crystal  space group  method  result  experiment
Cs2AgF4  Cmce  vdW-DF-cx  atomic volume 21.0 A^3/atom  Cs2AgF4 (I4/mmm): volume = 21.27 Å³/atom (diffraction)
Ba₂YHfO₆  Fm3̄m  r2SCAN  small-sphere absorption in water over the 400–700 nm range 0.93 μm²/μm³; small-sphere absorption in water over the 700–1350 nm range 4.6 μm²/μm³  -